Calculated properties

- sodium indium germanide (Na5InGe2) (P21/m, monoclinic): r2SCAN meta-GGA principal EFG component V_zz at the In site -28.3 ×10²¹ V/m², quadrupole asymmetry parameter for indium 0.04, In NQCC (absolute value) 528 MHz, highest NQR transition frequency for In 88.0 MHz
- Rb2OsBr4F2 (C2/m): r²SCAN+rVV10 shifted to the HSE06 gap computed absorption onset relative to the band gap 0.94 eV, lowest photon energy with direct absorption coefficient α_dir ≥ 10 μm⁻¹ 3.18 eV, α_direct at λ = 589 nm 0.00 per μm, photovoltaic efficiency limit of a 0.5 μm film from direct optical transitions 4.6 %
- palladium copper silicide (Pd2CuSi4) (R-3m, rhombohedral): r2SCAN meta-GGA hyperbolic spectral bandwidth Δ(ħω) 0.00 eV, mean imaginary part of the interband dielectric function from 800 to 2500 nm 34
- Ba2Nb6O21Te2 (C2/m, monoclinic), (001) surface, a half layer of O termination above Ba, from the bulk band edges: HSE06 hybrid DFT conduction band minimum below the vacuum level 2.94 eV
- Cu4Se5S (Pmmn, orthorhombic), (021) surface: r2SCAN meta-GGA electron work function 5.28 eV
- SrScAgTe2Se (Cmc21): DFT (PBEsol) volume per atom 26.6 A^3/atom
- PtTe–1L-Bi2Se3 interface: r²SCAN+rVV10 with HSE06 band edges (remark: this method failed a lab check: a barrier's change between two contacts, against spectra) p-type SBH 1.387 eV
- Tl4HClBr2 (P2/m, monoclinic): vdW-DF-C09 bulk modulus K 21 GPa
- yttrium cobalt germanide (Y2CoGe3) (Cm, monoclinic): r2SCAN meta-GGA per-atom electron population of the occupied Y(4d) states 2.2, band center ε_4d − E_F of occupied Y states -2.54 eV, per-atom electron population of the occupied Co(3d) states 8.0, band center ε_3d − E_F of occupied Co states -1.62 eV, per-atom electron population of the occupied Ge(4s) states 1.4, band center ε_4s − E_F of occupied Ge states -8.78 eV
- rubidium barium chromium bromide (RbBa2CrBr8) (P2/m, monoclinic): r²SCAN+U+rVV10 electron effective mass along c 33 m_0
- Ir(001) on a ZnTiO3(0001) substrate: r²SCAN+rVV10 (remark: this method failed a lab check: a work of adhesion's change between two substrates) ideal work of separation 1.22 J/m², effective work of adhesion min(W_sep, 2γ_metal) 1.22 J/m², Young's contact angle 131 °
- CaGa2TeO6 (C2/c), electrons: HSE06 with spin–orbit coupling S (900 K, doping 1e+18 cm⁻³) -730 μV/K, S (900 K, doping 1e+19 cm⁻³) -531 μV/K, S (900 K, doping 1e+20 cm⁻³) -333 μV/K, S (900 K, doping 1e+21 cm⁻³) -134 μV/K
- Tl3LaPu2Se6 (C2/m): r²SCAN+rVV10 hull distance 0.0 meV per atom, cohesive energy E_c 4.39 eV/atom, volumetric mass density 7.78 g cm⁻³, SOC-corrected formation energy -1.427 eV/atom
- cadmium zinc sulfide (CdZnS2) (Pmn21, orthorhombic): r2SCAN meta-GGA Zn–S nearest-neighbor distance 2.33 angstrom, Cd–S nearest-neighbor distance 2.52 angstrom
- bismuth gallium zirconium oxide (BiGaZrO5) (C2/c, monoclinic), electrons in the conduction band: HSE06 with spin–orbit coupling S (300 K, doping 1e+18 cm⁻³) -604 μV/K, S (300 K, doping 1e+19 cm⁻³) -407 μV/K, S (300 K, doping 1e+20 cm⁻³) -218 μV/K, S (300 K, doping 1e+21 cm⁻³) -73 μV/K
- TcO5S (C2/c, monoclinic): r2SCAN meta-GGA VB effective density of states at 300 K 1.3e+20 per cm³, separation of the two highest valence bands in the VBM spin channel 0.46 eV, energy separation between the spin-up and spin-down valence-band maxima 0.18 eV
- La6As3PS2 (C2/m, monoclinic): r²SCAN+rVV10 elastic tensor component C44 75.6 GPa, elastic tensor component C55 37.8 GPa, elastic tensor component C66 34.3 GPa, elastic tensor component C15 19.6 GPa, elastic tensor component C25 -10.0 GPa, elastic tensor component C35 -7.7 GPa
- Ni(001) on a PbWO4(101) substrate: r²SCAN+rVV10 (remark: this method failed a lab check: a work of adhesion's change between two substrates) ideal work of separation 1.02 J/m², effective work of adhesion min(W_sep, 2γ_metal) 1.02 J/m², Young's contact angle 131 °
- lanthanum iridium palladium boride (La2Ir3Pd2B4) (Fmmm, orthorhombic): r2SCAN meta-GGA reflectance at 450 nm 37 %, reflectance at 550 nm 44 %, reflectance at 633 nm 47 %, reflectance at 650 nm 48 %
- C2H9N4O4P (Cc), at 3 GPa: HSE06+D3 computed band gap 6.44 eV
- InAg2BS4 (I-4, tetragonal): HSE06 hybrid DFT HSE06 birefringence at 248 nm 0.001, refractive index n at 248 nm from the HSE06 band structure 2.63
- cesium vanadium iodide (Cs2VI6) (R-3m, rhombohedral): r2SCAN meta-GGA site-averaged V spin moment (incl. induced contributions) 1.14 μ_B
- Ba3CoSb2O9 (P-3m1): r²SCAN+U largest spin magnetic moment in an atom-centered sphere 2.63 μ_B; vs experiment: Ba3CoSb2O9 (6-layer polytype, P63/mmc): ordered moment = 1.35 μB (for Co, 2.3 K, powder neutron diffraction)
- thenardite-type Cd2SiO4: revPBE volume per atom 13.4 A^3/atom